Formula & Symmetry & Case & Functional & Remark & Result & measured \\
\hline
intermetallic SrPt$_{3}$Tl$_{2}$ & #191 & - & PET-MAD-S 1.6 (machine-learned potential) & - & lowest Γ-point phonon frequency excluding acoustic modes (imaginary reported as negative) -46.83 1/cm & - \\
lithium magnesium osmium hydride LiMg$_{4}$Os$_{2}$H$_{13}$ & #194 & - & r2SCAN & - & valence-band separation E$_{v1}$ − E$_{v2}$ 0.00 eV & - \\
cesium erbium sulfide CsErS$_{2}$ & #194 & - & r2SCAN+rVV10 & - & principal EFG component V$_{zz}$ at the Cs site -19.1 ×10²¹ V/m²; asymmetry parameter of the electric field gradient at Cs 0.00; magnitude of e²qQ/h at the Cs site 1.58 MHz; highest Cs NQR frequency 0.339 MHz & - \\
uranium rhodium silicide URhSi & #62 & - & r2SCAN & - & mean Bader effective charge Q$_{B}$ of U 1.31 e; mean Bader effective charge Q$_{B}$ of Rh -1.05 e; mean Bader effective charge Q$_{B}$ of Si -0.25 e & - \\
intermetallic CrFe$_{3}$Al$_{2}$ & #65 & - & r2SCAN & - & logarithmic volume derivative of the magnetic moment 1.74; hydrostatic bulk modulus 137 GPa & - \\
magnesium zinc oxide MgZn$_{2}$O$_{3}$ & #9 & 600 K & r2SCAN & - & lattice thermal conductivity κ$_{L}$ in the a direction 12 W/m·K; κ$_{ph}$ ∥ b 10 W/m·K; c-axis lattice thermal conductivity 12 W/m·K & - \\
m-lanthanum vanadate & - & - & vdW-DF2 & without LO-TO splitting & maximum zone-center phonon frequency (no LO-TO splitting) 841 1/cm & highest zone-centre phonon 874.1 cm⁻¹ (monoclinic monazite, powder, 300 K, Raman spectroscopy) \\
tantalum antimonide Ta$_{3}$Sb$_{2}$ & #166 & - & PBEsol & - & cell volume per atom 20.7 Å³ per atom & - \\
YAlCO & #186 & neutral v$_{\mathrm{O}}$ defect, 32-atom supercell, elemental reference states & PBEsol & - & E$_{form}$ 6.11 eV & - \\
half-Heusler HoNiBi & - & - & r2SCAN & - & 1D u$_{rms}$(Ho) at 0 K 0.032 Å; 1D u$_{rms}$(Ni) at 0 K 0.044 Å; 1D u$_{rms}$(Bi) at 0 K 0.030 Å & - \\
CaH$_{4}$I$_{2}$O$_{10}$·4H$_{2}$O & #15 & - & HSE06 & - & calculated band-gap energy 4.35 eV & - \\
cobalt aluminum silicide Co$_{2}$AlSi$_{2}$ & #164 & - & r2SCAN & - & 1D u$_{rms}$(Co) at 298 K 0.058 Å; 1D u$_{rms}$(Al) at 298 K 0.070 Å; 1D u$_{rms}$(Si) at 298 K 0.066 Å & - \\
Ag2Au9In & P4/mmm & - & r2SCAN & - & mean Bader effective charge Q$_{B}$ of Ag 0.29 e; mean Bader effective charge Q$_{B}$ of Au -0.17 e; mean Bader effective charge Q$_{B}$ of In 0.94 e & - \\
intermetallic Zr$_{3}$RhIrIn$_{3}$ & #174 & - & r2SCAN & - & per-atom electron population of the occupied Zr(4d) states 3.0; occupied Zr 4d band center relative to the Fermi level -2.54 eV; per-atom electron population of the occupied Rh(4d) states 8.3; occupied Rh 4d band center relative to the Fermi level -2.90 eV; per-atom electron population of the occupied Ir(5d) states 7.9; occupied Ir 5d band center relative to the Fermi level -3.25 eV & - \\
HfB2O5 & P21/c & (10-2) surface & r2SCAN & - & surface energy σ 1.29 J m⁻² & - \\
stannite Cu$_{2}$ZnGeTe$_{4}$ & - & - & PBEsol & - & lowest Γ-point phonon frequency excluding acoustic modes (imaginary reported as negative) 51.36 1/cm & - \\
Ag$_{2}$ZnSnS$_{3}$Te & #1 & Cl$_{\mathrm{Te}}$ defect, 1 out of 5 & WC & doubtful & M$_{tot}$ per cell 0.001 μB; maximum site-projected spin moment 0.000 μB & - \\
Ag$_{3}$SbTe$_{4}$ & #31 & - & HSE06 & - & calculated smallest direct gap 0.22 eV; calculated E$_{gap}$ with SO coupling 0.00 eV & - \\
intermetallic NiRuIr & #40 & - & r2SCAN & - & absorption cross section per unit volume of a small sphere in water from 400 to 700 nm 7.2 μm²/μm³; absorption cross section per unit volume of a small sphere in water from 700 to 1350 nm 2.1 μm²/μm³ & - \\
Ca$_{3}$Be/amorphous HfSiO$_{4}$ interface & - & - & r2SCAN & a learned potential made the glass & work function Φ of the detached electrode 2.76 eV & - \\
La2Ni3RhP4 & P-4m2 & - & r2SCAN & - & DOS(E$_{F}$) 0.33 per eV per atom & - \\
SnGeSi$_{2}$ & #122 & - & r2SCAN & - & mean Sn on-site force constant 172 N/m; mean Ge on-site force constant 188 N/m; mean Si on-site force constant 184 N/m & - \\
intermetallic NbRh$_{5}$In$_{4}$(110) surface & #123 & 8.6 Å slab & PBEsol & - & DOS within ~0.2 eV of E$_{F}$ 0.694 states/eV per atom & - \\
indium aluminum nitride In$_{2}$AlN$_{3}$ & #156 & O$_{\mathrm{N}}$ defect (site 2 of 6), 1 out of 18 & LDA & doubtful: it includes the strain energy of another functional's geometry & ΔE$_{sub}$ -2.03 eV & - \\
YCuInGa4 & P4/mmm & - & PBEsol & without LO-TO splitting & maximum zone-center phonon frequency (no LO-TO splitting) 208 1/cm & - \\
silver vanadium chloride Ag$_{3}$VCl$_{7}$ & #8 & - & HSE06 & - & calculated band-gap energy 1.37 eV & - \\
BaPdCd2 & Cmcm & - & r2SCAN with the coupling to phonons & - & Sommerfeld constant from r2SCAN with any spin-orbit coupling correction included 6.74 mJ/(mol K²) & - \\
HfGe$_{2}$/InAlAs$_{2}$ (001) interface & - & - & r2SCAN with HSE06 band edges & this method failed a lab check: a barrier's change between two contacts on one III–V crystal; this method failed a lab check: a barrier's change between two nitrides or other such compounds on Si or Ge & electron injection barrier 0.660 eV; hole injection barrier 0.701 eV & - \\
tantalum sulfide Ta$_{2}$S & #129 & - & vdW-DF3-opt2 & - & calculated band-gap energy 0.00 eV & - \\
SrCaAl$_{2}$Si$_{2}$N$_{6}$ & #1 & electron carriers & HSE06 + SOC & - & Seebeck coefficient at 900 K and a carrier concentration of 1e+18 cm⁻³ -736 uV/K; Seebeck coefficient at 900 K and a carrier concentration of 1e+19 cm⁻³ -537 uV/K; Seebeck coefficient at 900 K and a carrier concentration of 1e+20 cm⁻³ -341 uV/K; Seebeck coefficient at 900 K and a carrier concentration of 1e+21 cm⁻³ -160 uV/K & - \\
ruthenium niobium oxide RuNbO$_{4}$ & #65 & - & r2SCAN & - & rigidity modulus 85 GPa; E 229 GPa & - \\
intermetallic Rh$_{2}$PdAl$_{3}$ & #123 & - & r2SCAN & - & unscreened intraband plasma energy 5.35 eV; smallest principal Drude plasma energy ħω_p 4.52 eV; energy of the lowest plasmon mode 19.68 eV; Q$_{LSP}$ (−ε′/ε″) at 633 nm 0.37; solar absorptance α$_{s}$ (opaque) 40 %; light transmittance τ$_{v}$ of a 10 nm layer 42 % & - \\